{"formula": "K7O2Cl3", "sg": "I4/mmm", "xc": "HSE06 hybrid DFT", "theoretical least direct gap [eV]": 2.22, "theoretical band gap with spin-orbit coupling [eV]": 2.22}
{"formula": "Te2SO7", "sg": "Pmn21", "xc": "r2SCAN+rVV10", "electrons per atom (filled shells, Te 5s)": 1.5, "band centre from the valence band top (filled shells, Te 5s) [eV]": -8.25, "electrons per atom (filled shells, Te 5p)": 1.8, "band centre from the valence band top (filled shells, Te 5p) [eV]": -4.91, "electrons per atom (filled shells, S 3p)": 1.2, "band centre from the valence band top (filled shells, S 3p) [eV]": -6.37}
{"formula": "hollandite-type KCr4O8", "xc": "r2SCAN+U", "mean Bader basin volume (K) [Å³]": 17.5, "mean Bader basin volume (Cr) [Å³]": 7.0, "mean Bader basin volume (O) [Å³]": 11.9}
{"formula": "K3AlO3", "sg": "C2/m", "xc": "r2SCAN meta-GGA", "remark": "without LO-TO splitting", "top optical phonon [cm-1]": 760}
{"formula": "BeAl2SiO6", "sg": "Pnma", "xc": "Boltzmann equation in r2SCAN", "share of the lattice thermal conductivity that is tunnelling between modes at 300 K by the Boltzmann equation in r2SCAN [%]": 5.01, "ratio of the best direction's lattice thermal conductivity to the worst's at 300 K by the Boltzmann equation in r2SCAN": 1.34, "lattice thermal conductivity in r2SCAN at 300 K in the worst direction [W/(m K)]": 15.7, "mean width of the phonons, as a share of their frequency, at 300 K by the Boltzmann equation in r2SCAN [%]": 0.76, "mean lattice thermal conductivity at 300 K by the Boltzmann equation in r2SCAN [W/(m K)]": 17.55}
{"formula": "Bi2Ge3Se6", "sg": "C2/m", "xc": "r2SCAN+D4", "energy of formation [eV/atom]": -0.3}
{"formula": "Zn2HfO4", "sg": "Imma", "xc": "PET-MAD-S 1.6 (machine-learned potential)", "lowest optical phonon at the zone centre (negative if imaginary) [cm⁻¹]": 40.11, "mean lattice thermal conductivity at 300 K [W/(m K)]": 5.168, "mean lattice thermal conductivity at 300 K with a single isotope of each element [W/(m K)]": 5.208}
{"formula": "murdochite-type Ni6MnO8", "case": "(1 0 0) face, top layer Ni2MnO4, then O, from the bulk band edges", "xc": "r2SCAN+U", "surface ionization energy [eV]": 6.0}
{"formula": "GeClF", "sg": "P213", "xc": "r2SCAN with the gap of HSE06, with independent particles", "film's extinction coefficient k at 193 nm": 1.17, "film's refractive index n at 193 nm": 2.14}
{"formula": "RhNi3Si2 (rhodium nickel silicide)", "sg": "Pmc21", "xc": "DFT (PBEsol)", "energy of formation [eV/atom]": -0.7}
{"formula": "P63/mmc MgMoN2(0001) on P6322 BaAl2O4(10-10), fit 2", "xc": "r2SCAN+rVV10", "work of separation [J/m²]": 2.98, "shortest distance across [Å]": 1.84, "interface dipole [eV]": 1.19}
{"formula": "LaMgCuSn2", "sg": "I-4m2", "xc": "r2SCAN meta-GGA", "mean interband ε2 from 800 to 2500 nm": 22}
{"formula": "intermetallic HfRuGa", "sg": "P-62m", "xc": "r2SCAN meta-GGA", "plasma frequency [eV]": 3.44, "rms Fermi velocity [×10⁵ m/s]": 3.32, "resistivity times mean free path [×10⁻¹⁶ Ω m²]": 15.3, "lowest plasma frequency [eV]": 3.29, "highest plasma frequency [eV]": 3.73, "resistivity times mean free path along best axis [×10⁻¹⁶ Ω m²]": 13.3}
{"formula": "SrCuSbOSe2", "sg": "P21/m", "case": "Li(Sr)", "xc": "r2SCAN with HSE06 band edges", "transition level above valence band (0/-1) [eV]": 0.06, "transition level below conduction band (0/-1) [eV]": 1.81}
{"formula": "Hf4CN", "sg": "Cmmm", "xc": "HSE06 hybrid DFT", "density of states within about 0.2 eV of the Fermi level [states/eV per atom]": 0.307}
{"formula": "intermetallic KLi2AcBi2", "sg": "P-3m1", "xc": "r2SCAN shifted to the HSE06 gap + SOC", "refractive index at 589 nm (across c)": 3.21, "refractive index at 589 nm (along c)": 3.20}
{"formula": "C36 HfFe2", "sg": "P63/mmc", "xc": "r2SCAN meta-GGA", "magnetisation [T]": 0.99, "spin polarisation at Fermi level [%]": 3, "lab value": "HfFe2 (Fd-3m): net moment = 1.12 μB/atom (at 4.2 K)"}
{"formula": "intermetallic TaRuCo2", "sg": "I4/mmm", "case": "(1 0 0) face, t_film = 3.7 Å", "xc": "DFT-LDA", "remark": "doubtful: it includes the strain energy of another functional's geometry", "surface energy [J/m2]": 3.4}
{"formula": "FeIrPt2", "sg": "Cmmm", "xc": "r2SCAN meta-GGA", "interband ε2 (3 eV)": 15, "interband ε2 (5 eV)": 6.7}
{"formula": "intermetallic MnCo2Al3", "sg": "P4/mmm", "xc": "r2SCAN meta-GGA", "largest spin moment within a sphere [μB]": 2.78}
{"formula": "Li2CoAlO4 (lithium cobalt aluminum oxide)", "sg": "C2/m", "xc": "r2SCAN+rVV10", "shear modulus [GPa]": 113, "Young's modulus [GPa]": 275}
{"formula": "Ga6P2AsSb3", "sg": "P3m1", "case": "+2.4% uniaxial strain along [0001]", "xc": "PET-MAD-S 1.6 (machine-learned potential)", "lowest optical phonon at the zone centre (negative if imaginary) [cm⁻¹]": 34.61}
{"formula": "AgMnCrS4", "sg": "Imma", "xc": "r2SCAN meta-GGA", "magnetisation [T]": 0.54, "spin polarisation at Fermi level [%]": 98}
{"formula": "Mn3Ta2O8 (manganese tantalum oxide)", "sg": "I41/a", "xc": "revPBE+D3", "remark": "D3 may have made this false", "energy of formation [eV/atom]": -2.2}
{"formula": "CaCo4(TeO3)4Cl2", "sg": "C2/c", "xc": "r2SCAN+U+rVV10", "electron mass within layers [m_e]": 2.9, "electron density of states mass [m_e]": 3.2, "effective density of conduction states at 300 K [per cm³]": 1.4e+20, "distance to the next conduction band of its spin [eV]": 0.00, "distance to the conduction bottom of the other spin [eV]": 0.06, "hole mass [m_e]": 7.2}
{"formula": "Cs2LiInF6 (cesium lithium indium fluoride)", "sg": "P-3m1", "case": "under +2.25% shear between [11-20] and [0001]", "xc": "PET-OMAD-S (machine-learned potential)", "energy relative to the unstrained cell [meV/atom]": 0.133, "shear stress [GPa]": 0.102}
{"formula": "zinc tin trioxide", "sg": "Pnc2", "xc": "r2SCAN meta-GGA", "lattice constant a [Å]": 5.402, "lattice constant b [Å]": 7.778, "lattice constant c [Å]": 5.247}
{"formula": "Mg2Pt3Sb (magnesium platinum antimonide)", "sg": "R-3m", "xc": "r2SCAN meta-GGA", "reflectance (450 nm) [%]": 52, "reflectance (550 nm) [%]": 65, "reflectance (633 nm) [%]": 66, "reflectance (650 nm) [%]": 66}
{"formula": "ThRhGa", "sg": "P-62m", "case": "dilute Cu solute", "xc": "r2SCAN meta-GGA", "remark": "it replaces Rh", "heat of solution at saturation [eV]": 0.02, "change of volume [Å³ per solute atom]": -1.1}
{"formula": "SrLaCuS3 (strontium lanthanum copper sulfide)", "sg": "Cmcm", "xc": "r2SCAN meta-GGA", "band centre from the valence band top (filled shells, S 3p) [eV]": -2.49}
{"formula": "Nb3MoS5Se3", "sg": "P3m1", "xc": "rVV10", "bulk modulus [GPa]": 50}
{"formula": "In3GaN2As2", "sg": "Amm2", "xc": "vdW-DF2", "energy of formation [eV/atom]": 0.1}